{"formula": "zinc-blende AlAs", "sg": "F-43m", "case": "+2% biaxial strain in the (111) plane", "xc": "PBEsol", "remark": "without LO-TO splitting", "highest-frequency Γ mode without LO–TO splitting [1/cm]": 347, "experiment": "unstrained AlAs (zinc blende, F-43m): highest zone-centre phonon 363 cm⁻¹ (Raman)"}
{"formula": "LiPaO3", "sg": "R3c", "xc": "PBEsol", "formation enthalpy [eV/atom]": -3.17}
{"formula": "rhombohedral SrZrN2", "sg": "R-3m", "xc": "r2SCAN, of the electrons alone", "refractive index n": 3.011, "optical birefringence": 0.206}
{"formula": "orthorhombic TaVNbCN2", "sg": "Amm2", "case": "(010) biaxial strain, ε = +3%", "xc": "r²SCAN", "volume per atom [Å^3/atom]": 11.3}
{"formula": "Rb3MgH5", "sg": "I4/mcm", "xc": "r2SCAN+rVV10", "total magnetic moment per atom [μB per atom]": 0.00}
{"formula": "Mg2Cr(PO4)2", "sg": "P21/c", "xc": "r2SCAN+U", "largest site-resolved magnetic moment [μB]": 3.19, "volume magnetization μ_0M [T]": 0.00, "FM stabilisation energy against the most favourable competing order [meV per magnetic atom]": -2}
{"formula": "hexagonal close-packed Zn", "case": "+1.2% uniaxial deformation along [11-20]", "xc": "PBEsol", "density of states within about 0.2 eV of the Fermi energy [states/eV per atom]": 0.208, "mean Fermi velocity ⟨v_F⟩ [10⁵ m/s]": 13.33, "direction-averaged Drude plasma frequency [eV]": 9.222, "mean ρ_0 × λ over crystal directions [10⁻¹⁶ Ω m²]": 8.851, "experiment": "unstrained Zn (P63/mmc): plasma energy 10 eV"}
{"formula": "orthorhombic Sr3In2P4", "sg": "Pnnm", "case": "start: r²SCAN", "xc": "GW (G₀W₀@r2SCAN)", "calculated energy band gap [eV]": 1.52}
{"formula": "L10 AuCu", "sg": "P4/mmm", "xc": "PBE", "density of states within about 0.2 eV of the Fermi energy [states/eV per atom]": 0.314, "mean Fermi velocity ⟨v_F⟩ [10⁵ m/s]": 11.18}
{"formula": "LiLu3SiS7", "sg": "P63", "xc": "r2SCAN+rVV10", "calculated minimum direct band gap [eV]": 2.94}
{"formula": "orthorhombic YPtSi", "sg": "Pnma", "xc": "r²SCAN", "crystal density [g/cm3]": 9.27, "energy relative to competing phases [meV per atom]": 8, "crystal binding energy relative to isolated atoms [eV/atom]": 6.11, "density of states at the Fermi energy [per eV per atom]": 0.41}
{"formula": "monoclinic Cs2BiInF6", "sg": "C2/m", "xc": "r²SCAN", "crystal density [g/cm3]": 4.84, "crystal binding energy relative to isolated atoms [eV/atom]": 3.78}